DFT results

## RhTiHf₂ [P4/mmm]
DFT-r2SCAN results
energy above the convex hull: 45 meV/atom
atomisation energy per atom: 6.16 eV per atom
electronic density of states at the Fermi level N(EF): 0.47 per eV per atom
γ_bare: 4.44 mJ/(mol K²)
crystal density: 11.52 g/cc
DFT+SOC formation energy: -0.460 eV per atom

## PtAg14Au [Amm2]
DFT-r2SCAN results
energy above the convex hull: 10 meV/atom
atomisation energy per atom: 3.10 eV per atom
electronic density of states at the Fermi level N(EF): 0.30 per eV per atom
γ_bare: 11.2 mJ/(mol K²)
crystal density: 11.53 g/cc
DFT+SOC formation energy: -0.016 eV per atom

## AlCuTi₆ [P6̄m2]
DFT-r2SCAN results
energy above the convex hull: 66 meV/atom
atomisation energy per atom: 4.57 eV per atom
electronic density of states at the Fermi level N(EF): 0.73 per eV per atom
γ_bare: 13.68 mJ/(mol K²)
crystal density: 4.84 g/cc

## Mg2Co2Ga [Immm]
DFT-r2SCAN results
energy above the convex hull: 136 meV/atom
atomisation energy per atom: 3.15 eV per atom
electronic density of states at the Fermi level N(EF): 0.40 per eV per atom
γ_bare: 4.75 mJ/(mol K²)
crystal density: 5.09 g/cc

## cubic scandia (Sc2O3) [Ia3̄]
DFT-r2SCAN results
volume V at room temperature: 12.02 Å3/atom
ρ(300 K): 3.81 g/cc
bulk modulus without zero-point or thermal effects: 182 GPa
bulk modulus K at T = 0 K: 177 GPa
bulk modulus K at room temperature: 175 GPa
constant-pressure heat capacity at room temperature: 95.5 J/(mol K)
measured: volume 11.89 Å³/atom (296 K, diffraction), density 3.864 g/cm³ (powder, given as specific gravity), bulk modulus 154 GPa, heat capacity 94.2 J/(mol K) (Mn2O3 type, 298 K)

## aluminum monoselenide (AlSe) [P6₃/mmc]
r2SCAN+rVV10 results
vib. entropy (50 K): 7.8 J/(mol K)
vib. entropy (100 K): 21.0 J/(mol K)
vib. entropy (200 K): 43.8 J/(mol K)
vib. entropy (298 K): 60.8 J/(mol K)
vib. entropy (600 K): 93.6 J/(mol K)
vib. entropy (1000 K): 118.6 J/(mol K)

## Hf3NbN4 [Fmmm]
PBEsol+DMFT results
coefficient of the T-linear term in the electronic heat capacity: 6.128 mJ/(mol K²)

## V₅C₂ [C2/c]
DFT-r2SCAN results
energy above the convex hull: 42 meV/atom
atomisation energy per atom: 5.96 eV per atom
electronic density of states at the Fermi level N(EF): 0.39 per eV per atom
γ_bare: 6.44 mJ/(mol K²)
crystal density: 6.25 g/cc